First-principles data

crystal & symmetry & case & method & remark & result & measured \\
\hline
FeCo2Pb & Fm-3m & - & DFT-HSE06 & - & softest optical mode frequency at q = 0 (negative if unstable) 125.4 cm-1 & - \\
MnS$_{2}$Se$_{2}$V$_{2}$ & C2/m & for T = 300 K & DFT-r2SCAN & - & median v$_{g}$ of heat-carrying phonons along the direction of lowest κ 1.9 km s⁻¹; median lifetime of heat-carrying phonons along the direction of lowest thermal conductivity 9.7 ps & - \\
c-boron nitride & - & $\mathrm{Mg_{B}}$-$\mathrm{S_{N}}$ & DFT-HSE06 & - & E$_{b}$ (($\mathrm{Mg_{B}}$-$\mathrm{S_{N}}$)$^{•}$ from $\mathrm{Mg_{B}}^{×}$ + $\mathrm{S_{N}}^{•}$, positive if bound) -0.22 eV; E$_{b}$ (($\mathrm{Mg_{B}}$-$\mathrm{S_{N}}$)$^{×}$ from $\mathrm{Mg_{B}}$′ + $\mathrm{S_{N}}^{•}$, positive if bound) 0.11 eV & - \\
beta-Mo$_{2}$NdO$_{8}$Rb & - & $\mathrm{Zr_{Nd}}$ defect & r²SCAN with HSE06 band edges & further charges may be stable & 0–0 transition energy for hole capture starting from charge state 0 4.32 eV; relaxation energy for hole capture in charge state 0 0.54 eV; average phonon energy ⟨ħω⟩ for hole trapping at a defect of charge 0 65 meV; classical energy barrier for hole capture by multiphonon emission at charge 0 6.55 eV; PL peak position for radiative hole capture by the 0 charge state 3.77 eV; full width at half maximum of the emission band at 300 K for hole capture at charge 0 0.48 eV & - \\
BaBiO$_{6}$SbSr & R3 & - & DFT-r2SCAN & - & softest optical mode frequency at q = 0 (negative if unstable) 56.56 cm-1 & - \\
B2 HoMg & - & - & DFT-r2SCAN & - & real part ε$_{1}$ of the complex permittivity for 633 nm light -2.4; imaginary permittivity ε″ at 633 nm 18 & - \\
VNi3Rh & Cm & - & DFT-r2SCAN & - & average atomic basin volume of vanadium from Bader analysis 9.1 Å^3; average atomic basin volume of nickel from Bader analysis 11.2 Å^3; average atomic basin volume of rhodium from Bader analysis 15.3 Å^3 & - \\
theta-Al2O3 & C2/m & - & DFT-HSE06 & - & theoretical direct band gap 6.92 eV & Al2O3 (R-3c): band gap 9.0 eV \\